DFT (PBEsol) gives the (210) surface of Ta2CoB2 (P4/mbm) a work function of 4.8 eV.

r2SCAN+U gives CuIn2O4 (Imma, orthorhombic) a volume of 13 Å³ per atom. Experimentally, CuIn2O4 (I4/mmm) has a volume of 13.51 Å³/atom (diffraction).

r2SCAN with HSE06 band edges gives zirconium incorporated on the yttrium sublattice in tetragonal YOF a zero phonon line (hole capture at charge 0) of 5.12 eV, a relaxation energy (hole capture at charge 0) of 1.28 eV, a mean phonon energy (hole capture at charge 0) of 64 meV, a lower bound on the Huang Rhys factor (hole capture at charge 0) of 20.0, a classical barrier to nonradiative capture (hole capture at charge 0) of 2.90 eV and an emission peak if radiative (hole capture at charge 0) of 3.85 eV.

r2SCAN with HSE06 band edges predicts that the nitrogen interstitial in hexagonal La2O3 (P-3m1, trigonal) (remark: further charges may be stable) has a transition level above valence band (0/-1) of 2.46 eV, a transition level below conduction band (0/-1) of 2.83 eV, a transition level above valence band (-1/-3) of 3.54 eV and a transition level below conduction band (-1/-3) of 1.74 eV.

r2SCAN+rVV10 predicts that In2GeS5 (Imm2, orthorhombic) has a density of 4.27 g/cm³, an energy above competing phases of 16 meV/atom and a cohesive energy of 3.71 eV/atom.

Meep, on r2SCAN with the gap of HSE06 predicts that Na2Ti3O7 (P2_1/m, monoclinic) has an efficiency of a flat lens's zone at 532 nm of 30.3 %.

HSE06 hybrid DFT gives Fe2Pd8Ag (C2/m, monoclinic) a magnetic moment of 0.8 μB per atom.

r2SCAN+rVV10 gives PtSe2 on MoTe2 a binding energy of 16.06 meV/Å², a spacing of 3.653 Å and an interface dipole of 0.167 eV.

r2SCAN meta-GGA predicts that La3Pt2Si3 (Cmcm, orthorhombic) has a volume of 23 Å³ per atom.

MACE-MPA-0 (machine-learned potential) predicts that CoAu3Sn4 (P-3m1, trigonal) has a lowest optical phonon at the zone centre (negative if imaginary) of 41.82 cm⁻¹.

r2SCAN+rVV10 with HSE06 band edges gives a vacant phosphorus site in monoclinic GeP (C2/m, monoclinic) (site 4i at 0.34 0 0.95, in the growth that favours it most) (remark: further charges may be stable) a formation energy with Fermi level in mid gap of 1.58 eV.

AMSET without the carriers' screening of phonons (r2SCAN's bands fitted to HSE06's, with spin-orbit coupling) gives HgCd2S3 (Cc) a mobility of holes at 300 K by AMSET of 16 cm²/(V s), a peak power factor with holes at 300 K by AMSET of 9.2 μW/(cm K²), a Seebeck coefficient with 10¹⁹ holes per cm³ at 300 K by AMSET of 383 μV/K, a peak figure of merit with holes at 300 K for an assumed lattice of 0.22, a mobility of holes at 300 K by AMSET along the second-best axis of 15 cm²/(V s) and a rate at which polar phonons scatter holes in the pure crystal at 300 K of 126.1 per ps.